{"formula": "Y2CoGeO6", "sg": "P21/c, No. 14", "xc": "r²SCAN+U", "⟨V_Bader⟩(Y) [Å3]": 11.9, "⟨V_Bader⟩(Co) [Å3]": 8.8, "⟨V_Bader⟩(Ge) [Å3]": 6.0, "⟨V_Bader⟩(O) [Å3]": 12.0}
{"formula": "Nb3GaSi", "sg": "Cmmm", "xc": "r2SCAN", "calculated band-gap energy [eV]": 0.00}
{"formula": "MnCo2Al3", "sg": "P4/mmm, No. 123", "xc": "r2SCAN", "absorption cross section per unit volume of a small sphere in water from 400 to 700 nm [μm²/μm³]": 18, "absorption cross section per unit volume of a small sphere in water from 700 to 1350 nm [μm²/μm³]": 6.3}
{"formula": "SrFe2O(BO3)2", "sg": "R32, No. 155", "xc": "r²SCAN+U", "energy separation to the next valence band of the same spin [eV]": 0.00}
{"formula": "LiTiMoO4", "sg": "Cmcm, No. 63", "xc": "r²SCAN+U", "formation energy relative to the convex hull [meV/atom]": 46, "mass density [g/cm3]": 4.41}
{"formula": "1T-TaSe2", "sg": "P-3m1", "case": "+2% uniaxial strain along [1-100]", "xc": "rev-vdW-DF2", "softest optical mode frequency at q = 0 (negative if unstable) [cm-1]": 146.4}
{"formula": "Ba3SrNi4O8", "sg": "Imm2, No. 44", "case": "+1% [001] uniaxial strain", "xc": "PBEsol", "remark": "doubtful: the gap is so narrow that the bands may be inverted", "directionally averaged hole effective mass (harmonic mean) [mₑ]": 1.110}
{"formula": "TlYTe2O8", "sg": "C2/c, No. 15", "xc": "r2SCAN", "electric field gradient V_zz at Tl [×10²¹ V/m²]": -2.57, "asymmetry parameter η of the Tl EFG tensor": 0.36, "electric field gradient V_zz at Y [×10²¹ V/m²]": 3.17, "asymmetry parameter η of the Y EFG tensor": 0.61, "electric field gradient V_zz at Te [×10²¹ V/m²]": 12.8, "asymmetry parameter η of the Te EFG tensor": 0.95}
{"formula": "galena (lead(II) sulfide)", "sg": "Fm-3m, No. 225", "xc": "SevenNet-0 (machine-learned potential)", "Voigt–Reuss–Hill shear modulus [GPa]": 22.78, "E_VRH [GPa]": 59.26, "elastic tensor component C11 [GPa]": 110.3, "elastic tensor component C12 [GPa]": 19.13, "elastic tensor component C44 [GPa]": 13.76, "Poisson's ratio from the Hill-averaged bulk and shear moduli": 0.300, "experiment": "shear modulus = 34.3 GPa (treated as isotropic solid), Young's modulus = 70.2 GPa (300 K, ultrasonic pulse-echo), C11 = 127 GPa (rock salt, 300 K), C12 = 29.8 GPa (300 K), C44 = 23 GPa (300 K), Poisson's ratio = 0.267 (isotropic-solid value)"}
{"formula": "VRh2Zn", "sg": "Pmmm, No. 47", "xc": "r2SCAN", "d ln M/d ln V": 1.22, "modulus of hydrostatic compression [GPa]": 215}
{"formula": "Pd4Ag3Al", "sg": "I4/mmm, No. 139", "xc": "r2SCAN", "minimum Pd–Ag interatomic distance [angstrom]": 2.67, "minimum Pd–Al interatomic distance [angstrom]": 2.67}
{"formula": "chalcopyrite zinc germanium nitride", "case": "(001) plane strained biaxially by +1%", "xc": "PBEsol", "E_strained − E_unstrained [meV/atom]": 1.355, "⟨σ_∥⟩ (tension positive) [GPa]": 2.234}
{"formula": "In6GaAs7", "sg": "R3", "case": "on the lattice of In6GaP7", "xc": "PBEsol", "remark": "doubtful: the gap is so narrow that the bands may be inverted", "effective mass of electrons [mₑ]": 0.02}
{"formula": "Ca2RuZn6", "sg": "P-3m1, No. 164", "xc": "r2SCAN", "bulk modulus [GPa]": 70}
{"formula": "MgLa3Al", "case": "(001) thin film, approximately 11 Å in thickness, {110}-oriented with respect to the parent tetragonal axes", "xc": "WC", "N(E) within ~0.2 eV of E_F [states/eV per atom]": 1.008}
{"formula": "ScV3O9", "sg": "C2/c, No. 15", "case": "mobile holes (h⁺)", "xc": "r²SCAN + SOC", "remark": "The holes are so heavy that they may hop rather than move in bands, which the calculation assumes", "thermopower S with 1e+18 carriers/cm³ at 600 K [μV K⁻¹]": 810, "thermopower S with 1e+19 carriers/cm³ at 600 K [μV K⁻¹]": 612, "thermopower S with 1e+20 carriers/cm³ at 600 K [μV K⁻¹]": 414, "thermopower S with 1e+21 carriers/cm³ at 600 K [μV K⁻¹]": 215}
{"formula": "olivine-type Mg2SnS4", "case": "T = 300 K", "xc": "r2SCAN", "lattice thermal conductivity κ_L [W/mK]": 2.7, "κ_L (isotopically pure) [W/mK]": 2.8, "lattice thermal conductivity including grain-boundary scattering (100 nm grains) [W/mK]": 1.9, "lattice contribution to the thermal diffusivity [mm²/s]": 1.6, "C_V per unit volume [MJ/(m³ K)]": 1.71, "heat-capacity-weighted anharmonic linewidth (% of frequency)": 2.2}
{"formula": "CaO4Cl2", "sg": "Ccce, No. 68", "case": "two-dimensional structure, layer number N = 1", "xc": "HSE06+D3", "cleavage energy E_cl [J m-2]": 0.19}
{"formula": "Ta2Co2In", "sg": "P4/mbm", "xc": "r2SCAN", "reflectivity (450 nm) [%]": 55, "reflectivity (550 nm) [%]": 56, "reflectivity (633 nm) [%]": 55, "reflectivity (650 nm) [%]": 55}
{"formula": "Ga3N2O2F11 (100)", "sg": "C2/c, No. 15", "xc": "r²SCAN+rVV10", "surface ionization energy [eV]": 7.94}
{"formula": "rhombohedral Ti5Al2C3(0001) deposited on hexagonal AlN(0001)A", "xc": "r²SCAN+rVV10", "shortest interfacial contact distance [angstrom]": 1.98, "interface dipole potential [eV]": -0.699}
{"formula": "cubic SrMg(111) deposited on trigonal La2O2S(0001)", "xc": "r²SCAN+rVV10", "shortest interfacial contact distance [angstrom]": 2.02, "interface dipole potential [eV]": 1.13}
{"formula": "C20H14F4N4O2", "sg": "P-1, No. 2", "xc": "r²SCAN+rVV10", "formation energy relative to the convex hull [meV/atom]": 302, "cohesive energy E_c [eV/atom]": 5.18, "mass density [g/cm3]": 1.72}
{"formula": "RbFeTeO6", "sg": "P312", "xc": "r²SCAN+U", "formation energy relative to the convex hull [meV/atom]": 69, "mass density [g/cm3]": 4.29, "SOC-corrected formation energy [eV/atom]": -1.299}
{"formula": "RbK2TlCl4", "sg": "P2/m", "xc": "HSE06", "calculated direct gap E_g,dir [eV]": 5.191, "Voigt–Reuss–Hill shear modulus [GPa]": 8.57, "E_VRH [GPa]": 22.00, "Poisson's ratio from the Hill-averaged bulk and shear moduli": 0.284, "v_L (polycrystal) [km/s]": 3.010, "polycrystalline shear wave velocity [km/s]": 1.654}
{"formula": "Al2B3N5", "sg": "Imm2, No. 44", "case": "P = 3 GPa", "xc": "PBEsol", "softest optical mode frequency at q = 0 (negative if unstable) [cm-1]": 245.3, "average κ_L at 300 K [W/mK]": 112.1, "directionally averaged lattice thermal conductivity at 300 K without isotope scattering [W/mK]": 116.4}
{"formula": "YMg2Ag2", "sg": "I4/mmm", "xc": "r2SCAN", "shortest Ag–Ag distance [angstrom]": 2.68, "minimum Mg–Ag interatomic distance [angstrom]": 2.78, "minimum Y–Ag interatomic distance [angstrom]": 3.24}
{"formula": "Hf3InC", "sg": "Cmcm, No. 63", "xc": "r2SCAN", "mean imaginary part of the interband dielectric function from 800 to 2500 nm": 15}
{"formula": "Sc5Re8Si12", "sg": "Amm2, No. 38", "xc": "r2SCAN", "mean atomic volume [Å^3/atom]": 14.9}
{"formula": "Li2AgSn2", "sg": "I41/amd, No. 141", "xc": "r2SCAN", "real part of the dielectric function at 633 nm": 2.2, "Im(ε) at 633 nm": 8.9}
{"formula": "W3Ni3BP2", "sg": "P-62m, No. 189", "xc": "r2SCAN", "bulk modulus [GPa]": 286}
{"formula": "Sc4Ga3N7", "sg": "R3m", "xc": "GW (G0W0@r²SCAN)", "calculated direct gap E_g,dir [eV]": 2.285}